Computed values

[TPSS] rocksalt calcium oxide (Fm-3m): calculated E_g (direct) = 4.144 eV [experiment: smallest direct gap = 7.08 eV (assigned to Γ though others put the least direct gap at X, at an unstated temperature)]
[PET-MAD-S 1.6 (machine-learned potential)] AlB2-type hafnium diboride, at 5 GPa: lowest ω_opt(Γ) (< 0 if imaginary) = 446.3 cm-1
[GGA-PBE] palladium(II) selenide (P63/mmc) (remark: without LO-TO splitting): highest Γ-point phonon frequency = 176 cm-1
[r²SCAN] ScTiBe4 (P-3m1): G = 91 GPa, Young's modulus = 212 GPa
[r²SCAN] famatinite (Cu3SbS4): theoretical density = 4.72 g/cm^3, cohesive energy = 3.57 eV per atom, density of states at the Fermi level = 0.12 per eV per atom [experiment: density = 4.66 g/cm³ (famatinite, calculated from X-ray cell)]
[r²SCAN] baddeleyite-type NbON (P21/c): magnetic moment = 0.00 μ_B/atom
[r²SCAN] ordered Ba0.5Sr1.5NbMoO6 (P-4): formation energy = -2.91 eV per atom
[r²SCAN] Fe3Ni (R-3m): calculated bandgap = 0.00 eV
[r²SCAN] Mg2Ni3Ge (R-3m): G = 73 GPa, Young's modulus = 186 GPa
[GGA-PBEsol] CaMg2As2 (P-3m1), at 1 GPa: lowest ω_opt(Γ) (< 0 if imaginary) = 113.2 cm-1, direction-averaged optical dielectric constant = 9.139, average lattice thermal conductivity at room temperature = 6.428 W m-1 K-1, 300 K lattice thermal conductivity (LTC) transverse to the c axis = 6.646 W m-1 K-1, lattice contribution to the c-axis thermal conductivity at room temperature = 5.992 W m-1 K-1, mean phonon thermal conductivity κ_ph at room temperature, excluding phonon-isotope scattering = 6.502 W m-1 K-1
[r²SCAN, of the electrons alone, at long wavelengths] AcGaO3 (Cm): birefringence = 0.095, refractive index = 1.982
[r²SCAN+rVV10] Rb2BaSnPo4 (I-42m): mean atomic volume = 41.3 Å³ per atom
[r²SCAN+rVV10] NbS2Cl2 (C2/c): theoretical density = 3.41 g/cm^3, energy relative to the most stable decomposition products = -49 meV per atom, cohesive energy = 4.39 eV per atom [experiment: NbS2Cl2 (monoclinic, C2/m): density = 3.45 g/cm³ (X-ray density)]
[r²SCAN+U] NaMnF4 (C2/c): max. atomic moment = 3.23 μB, magnetization = 0.00 T, E(lowest non-FM order) − E(FM) = -3 meV per magnetic atom [experiment: NaMnF4 (phase not stated): ordered moment = 3.52 μB (for Mn, 4 K, neutron powder diffraction)]
[DFT-LDA] W7Ta (P-4m2): density of states N(E) averaged over approximately E_F ± 0.2 eV = 0.432 states/eV per atom
[GGA-PBE] TmLuPtAu (F-43m) (remark: 4f moments left out): magnetic moment = 0.00 μ_B/atom